First-principles data

- Li2CN2 (I4/mmm), Pr on Li's site: r2SCAN with HSE06 band edges (remark: 4f levels left out) transition level ε(2+/+) measured from the VBM 2.55 eV, transition level ε(2+/+) measured down from the CBM 2.34 eV, transition level ε(+/0) measured from the VBM 3.11 eV, transition level ε(+/0) measured down from the CBM 1.78 eV, transition level ε(0/-) measured from the VBM 4.70 eV, transition level ε(0/-) measured down from the CBM 0.19 eV
- baddeleyite-type NbON (P21/c, No. 14): GW (G0W0 from r2SCAN) computed Eg (direct) 2.66 eV, quasiparticle residue at the top of the valence band 0.76, quasi-particle pole strength at the conduction band bottom 0.78, computed band gap including spin-orbit coupling 2.49 eV, computed smallest direct gap including spin–orbit coupling (SOC) 2.66 eV; vs observed: NbON (P21/c): optical gap = 2.1 eV (at an unstated temperature, on a film), band gap = 2.1 eV (film)